DFT results

At the r2SCAN meta-GGA level, orthorhombic scandium tungsten silicide ScWSi [Pnma] shows a mean E$_{vac}$ for a set of vacancies of 3.25 eV.
At the HSE06 hybrid DFT level, Mg2Sn3Se6S2 [P213] shows a computed direct band gap of 1.71 eV.
At the r2SCAN meta-GGA level, CrFe4Pd [F-43m] shows a minimum Fe–Fe interatomic distance of 2.40 Å, a closest Cr–Fe contact distance of 2.81 Å and a closest Fe–Pd contact distance of 2.81 Å.
According to a dielectric-dependent hybrid + SOC, a NaSbO$_{3}$/NaTaO$_{3}$ heterostructure, coherently strained to (001)-oriented SrTiO$_{3}$ has a valence-band edge of NaSbO$_{3}$ above that of NaTaO$_{3}$ of -0.370 eV, a computed band gap E$_{g}$ of NaSbO$_{3}$ of 3.31 eV and a computed band gap E$_{g}$ of NaTaO$_{3}$ of 4.45 eV.
At the r²SCAN+rVV10 level, orthorhombic K$_{5}$O$_{2}$Br [Cmcm] shows a 3p orbital population per K atom (occupied states) of 6.0, an occupied K 3p band center relative to the valence band maximum of -13.59 eV, a 2p orbital population per O atom (occupied states) of 5.4, an occupied O 2p band center relative to the valence band maximum of -0.28 eV, a 4p orbital population per Br atom (occupied states) of 5.7 and an occupied Br 4p band center relative to the valence band maximum of -3.87 eV.
At the PBEsol+DMFT level, HfRhPdAg [Pmmm] shows a maximum PM-phase persistent d-shell moment of 0.006 μB, a largest unscreened (instantaneous) d-shell local moment of 1.158 μB and a mass enhancement m*/m of 1.010.
According to r²SCAN+rVV10, triclinic C$_{17}$H$_{15}$BrO [P$\bar{1}$] has an unsigned quadrupole coupling constant (QCC) of Br of 535 MHz and a maximum bromine nuclear quadrupole resonance (NQR) frequency of 268 MHz.
At the DFT (PBEsol) level, orthorhombic Ti$_{3}$Ge$_{4}$Si$_{2}$ [C222] shows an electron-phonon resistivity at 300 K of 16.8 μΩ-cm.
At the HSE06 hybrid DFT level, cubic radium ytterbium americium oxide Ra$_{2}$YbAmO$_{6}$ [Fm$\bar{3}$m] shows a computed E$_{g}$ of 3.07 eV.
At the HSE12s level, tetragonal intermetallic Ta$_{3}$MnRh$_{4}$ [I4/mmm] shows a min. optical phonon freq. at Γ (imag. as negative) of 31.65 1/cm.
At the r2SCAN meta-GGA level, orthorhombic strontium zinc ruthenium oxide Sr$_{2}$ZnRuO$_{5}$ [Cmc2$_{1}$] shows a bandgap pressure coefficient α$_{P}$ of -8.4 meV/GPa, a computed bandgap volume deformation potential α$_{V}$ of 0.77 eV, a computed volume deformation potential of the minimum direct band gap of 0.88 eV, a logarithmic volume derivative of the magnetic moment of 0.41 and a bulk modulus B of 91.1 GPa.
According to G0W0 with spin-orbit coupling, wurtz-stannite AgCd$_{2}$GaS$_{4}$ has a computed E$_{g}$ of 2.40 eV. In experiments on AgCd2GaS4 (Pmn21), the band gap is 2.28 eV (single crystal, 297 K, optical absorption edge).
According to DFT (PBEsol), orthorhombic intermetallic NiAg$_{5}$ [Cmmm] (+1.5% biaxial strain in the (001) plane) has an atomic volume of 15.7 Å3/atom.
According to HSE06 hybrid DFT, F on O's site in WO2Cl2 [Pmc21] (site 2a at 0 0.49 0.48) (remark: further charges may be stable) has a (0/+) charge transition level above the VBM of 2.54 eV and a (0/+) charge transition level below the CBM of 0.65 eV.
According to r2SCAN meta-GGA, P on Si's site next to interstitial O in 4H-SiC [P63mc] has a (-/+) charge transition level above the VBM of 1.81 eV.
According to r²SCAN+rVV10, monoclinic C$_{14}$H$_{12}$ClCoN$_{11}$ [P2$_{1}$] has a bulk modulus B of 16 GPa.